Calculated properties

At the HSE level, tetragonal Mn2Co4Ga2C (101) (space group I4/mmm) (8.4 Å film) (remark: doubtful: it includes the strain energy of another functional's geometry) shows a surface energy γ of 1.34 J/m². According to r²SCAN, trigonal Mg2Pd3Cu (space group P-3m1) has a worst-axis ρ_0λ of 20.7 ×10⁻¹⁶ Ω m². According to HSE, orthorhombic InGa3P2Bi2 (space group Amm2) has a wavenumber of the lowest-lying optical phonon at the Brillouin zone centre (negative if imaginary) of 35.71 1/cm. At the r²SCAN level, triclinic SnPbCl4 (space group P-1) shows a directional harmonic mean hole mass ⟨1/m_h*⟩⁻¹ of 2.298 m₀, a maximum zone-centre vibrational frequency of the computational cell of 221.7 1/cm and a mixing energy relative to PbCl2 and SnCl2 in the P21/m structure of 3.796 meV atom⁻¹. At the r²SCAN with spin–orbit coupling level, InIrSe3 (space group R-3) shows a r2SCAN+SOC band gap of 0.74 eV. According to r²SCAN+U, tetragonal SrV11As8O35 (space group P4) (remark: the magnetic order is undecided) has a maximum atomic magnetic moment μ_max of 0.71 Bohr magnetons, a net magnetization of 0.02 T and an energy advantage of parallel spin alignment over the best alternative arrangement of -6 meV per magnetic atom. According to r²SCAN, orthorhombic MgNiGa4 (space group Cmcm) has an elastic shear modulus of 34.9 GPa, an E-modulus of 92.2 GPa, a Poisson's ratio σ of 0.32, a density ρ of 6.24 g/cc, a bulk modulus of 85.8 GPa and a universal anisotropy of 1.1. At the HSE level, Vac_F in α-KHF2 shows a trap level E_t − E_v (+1/−1) of 6.92 eV and a trap depth E_c − E_t (+1/−1) of 2.48 eV. According to r²SCAN+rVV10, monoclinic CsRbPbS2 (space group C2/m) has an n-type DOS effective mass of 1.1 m₀, a conduction band effective density of states N_c at room temperature of 2.9e+19 per cm³, an energy separation between the two lowest conduction bands of 1.43 eV, a hole effective mass m_h* of 1.8 m₀, a density of states effective mass of holes of 3.8 m₀ and an effective density of states in the valence band at room temperature of 1.8e+20 per cm³. At the r²SCAN+rVV10 level, rhombohedral InS (space group R-3m) shows a formation energy per atom of -0.69 eV per atom. When InS (Pnnm) is measured, the formation enthalpy is -0.7157 eV/atom (298.15 K). According to HSE06 with spin–orbit coupling, a GaAs0.0625P0.8125Sb0.125/Al0.4375Ga0.5625P heterostructure, (001) orientation, at the in-plane lattice constant of In0.0625Ga0.9375P has a CBO (Al0.4375Ga0.5625P − GaAs0.0625P0.8125Sb0.125) of -0.175 eV, a VBO (GaAs0.0625P0.8125Sb0.125 − Al0.4375Ga0.5625P) of 0.701 eV, a computed energy gap of GaAs0.0625P0.8125Sb0.125 of 1.680 eV and a computed energy gap of Al0.4375Ga0.5625P of 2.205 eV. At the r²SCAN with spin–orbit coupling level, tetragonal TaCo2Ru (space group P4/mmm) shows an orbital moment per Co atom (M ∥ c) of 0.073 Bohr magnetons and an orbital moment per Co atom (M ∥ a) of 0.074 Bohr magnetons. According to r²SCAN+U, rhombohedral NaCeIn2I6 (space group R3) has an effective density of states in the valence band at room temperature of 5.4e+19 per cm³, a spacing between the uppermost valence band and the next one of like spin of 0.14 eV and an energy separation between the spin-up and spin-down valence-band maxima of 0.00 eV. According to r²SCAN, the (010) surface of La6Zn2O10(O2) (space group Cm) has a surface energy γ of 1.32 J/m². According to r²SCAN+rVV10, CsMgInAs2 (space group C2/m) (remark: elastically unstable) has a C11 of 61.8 GPa, a C12 of 13.3 GPa, a C13 of 13.4 GPa, a C22 of 67.2 GPa, a C23 of 13.9 GPa and a C33 of 48.5 GPa. According to PBEsol ΔSCF, scaled to measurement, LaOBr (space group I4/mmm) has an estimated E_abs (Ce³⁺, lowest 4f→5d) of 3.41 eV. At the GGA-PBEsol level, CdTlAsSe (space group R3m) shows a second-order elastic constant C44 of 14.98 GPa, a Poisson's ratio (Hill) of 0.338, a longitudinal wave speed c_L in a polycrystal of 3.274 km s⁻¹, a shear sound speed (polycrystalline) of 1.619 km s⁻¹ and a Debye temperature derived from elastic moduli of 175.5 K. According to r²SCAN+rVV10, WC (10-10) (P-6m2) deposited on AlGaAs2 (001) (P-4m2) [zincblende (100)] (remark: this method failed a lab check: work of separation) has an interfacial work of separation of 1.37 J/m². According to r²SCAN+rVV10 with HSE06 band edges, VTc (110) (Pm-3m) on BiGaO3 (001) (Pcca) (remark: this method failed a lab check: a barrier's change between two metals on one substrate) has an n-type SBH of 0.772 eV and a p-type SBH of 2.17 eV. At the r²SCAN level, antiperovskite Fe3NiN shows a bulk modulus B_0 of 205 GPa. According to r²SCAN+rVV10, a chemically disordered alloy of Ga0.867Ru0.133Sb (space group F-43m) has a mixing enthalpy ΔH_mix of 33.0 meV atom⁻¹, an alloy interaction parameter of 0.570 eV per shared site, a density ρ of 5.80 g/cc and a relative volume deviation from Vegard's law of 0.3 %. According to r²SCAN+rVV10, monolayer GaTe on TiC(100) has a work of adhesion W_adh for rigid separation of 0.353 J/m², an interface distance d of 3.40 angstrom, a contact work function of 4.68 eV and a shift of the vacuum level caused by the 2D overlayer of -0.239 eV. At the r²SCAN level, the (110) surface of Dy2Pd2In (space group P4/mbm) (ending in Dy over 2 In) shows an electron work function of 3.46 eV. At the r²SCAN level, trigonal HfTiSbP (space group P-3m1) shows a mean atoms-in-molecules (AIM) basin volume for Hf of 14.2 Å³, a mean atoms-in-molecules (AIM) basin volume for Ti of 10.6 Å³, a mean atoms-in-molecules (AIM) basin volume for Sb of 29.6 Å³ and a mean atoms-in-molecules (AIM) basin volume for P of 22.7 Å³. According to r²SCAN, orthorhombic AlAsO4 (space group Cmcm) has an energy above the ground-state hull of 34 meV atom⁻¹, a cohesive energy E_c of 5.11 eV per atom and a density ρ of 4.39 g/cc. Experimentally, AlAsO4 (alarsite, P3121) has a density of 3.32 g/cm³. At the r²SCAN level, orthorhombic NbWB3 (space group Cmcm) shows an absorption cross section per unit volume of a small sphere in water from 400 to 700 nm of 16 μm²/μm³ and an absorption cross section per unit volume of a small sphere in water from 700 to 1350 nm of 2.8 μm²/μm³. At the r²SCAN+rVV10 with HSE06 band edges level, Zr (0001) (P63/mmc) on LaYO3 (100) (Pnma) (remark: this method failed a lab check: a barrier's change between two metals on one substrate) shows an n-type SBH of 1.63 eV and a p-type SBH of 4.73 eV. According to r²SCAN, orthorhombic Ce3NiSi3 (space group Imm2) has a cell volume per atom of 22.0 Å3/atom. At the HSE06 with spin–orbit coupling level, CB electrons in triclinic C6H6N4O3Pb (space group P-1) (remark: The electrons are so heavy that they may hop rather than move in bands, which the calculation assumes) shows a maximum PF/τ at room temperature of 7.0 ×10¹⁰ W/(m K² s), a maximum PF/τ at 600 K of 7.0 ×10¹⁰ W/(m K² s) and a maximum PF/τ at 900 K of 5.9 ×10¹⁰ W/(m K² s). At the r²SCAN level, tetragonal ScNiBN (space group P4/nmm) shows a V_zz(N) of -2.06 ×10²¹ V/m², an asymmetry parameter of the electric field gradient at N of 0.00, an unsigned quadrupole coupling constant (QCC) of N of 1.02 MHz and a highest-frequency N NQR line of 0.765 MHz. According to r²SCAN+rVV10, tetragonal InSnO2F (space group P4mm) has a bulk modulus B_0 of 68 GPa. According to r²SCAN, tetragonal Ni12GaGe3 (space group P4/mmm) has a V_zz(Ga) of 0.03 ×10²¹ V/m².